DFT results

| Crystal | Symmetry | Case | Functional | Surface electron affinity [eV] | observed |
|---|---|---|---|---|---|
| Ge4Te3S | P2/c | (10-1) surface, ending in Ge4Te3S over Ge4Te3S, from the bulk band edges | HSE06 | 3.6 | - |
| In2AlAs3 | I-4m2 | (100) surface, ending in In2AlAs3 over In2AlAs3, from the bulk band edges | r²SCAN+rVV10 | 4.4 | - |
| Sr4HfO6 | R-3c | (02-21) surface, ending in O (out of Sr2O2) over O and Sr, from the bulk band edges | HSE06 | -0.3 | - |
| monoclinic strontium technetium oxide SrTcO3 (110) surface | C2/m | film thickness 10.4 Å | r2SCAN | 3.0 | - |
| tetragonal aluminum antimonide (100) surface | P42/mnm | film thickness 15.0 Å | HISS+SOC | 4.7 | AlSb (zincblende, F-43m): surface electron affinity = 3.65 eV |
| Ta2O5 | C2/m | (010) surface, ending in Ta2O5 over Ta2O5, from the bulk band edges | HSE06 | 3.9 | Ta2O5 (phase not stated): surface electron affinity = 3.3 eV |
| orthorhombic calcium magnesium telluride Ca3MgTe4 (241) surface | Cmmm | CaMgTe2 (out of Ca3MgTe4) termination above Ca3MgTe4, from the bulk band edges | HSE06 | 2.9 | - |
| tetragonal Cd2SnSiP4 (001) surface | I-4 | half a layer of P termination above CdSi, from the bulk band edges | HSE06 | 4.1 | - |
| C2H20CuLi2N6O22P6 | P-1 | (001) surface, ending in H (out of LiH) over HN (out of HNO), H (out of CH), N, C (out of CH), O (out of HNO), H, Li (out of LiH) and HN, from the bulk band edges | r²SCAN+rVV10 | 4.7 | - |
| B1 sodium bromide (210) surface | - | half a layer of NaBr termination above NaBr, from the bulk band edges | HSE06 | 1.6 | NaBr (Fm-3m): surface electron affinity = 0.4 eV (experimental parameter quoted from the review by Poole et al.) |
| paracostibite (cobalt antimony sulfide) | - | (010)-oriented surface, Sb termination above Co, from the bulk band edges | r2SCAN | 4.6 | - |
| RuSi4P4 | P1 | (101) surface, ending in Si over P, from the bulk band edges | HSE06 | 3.6 | - |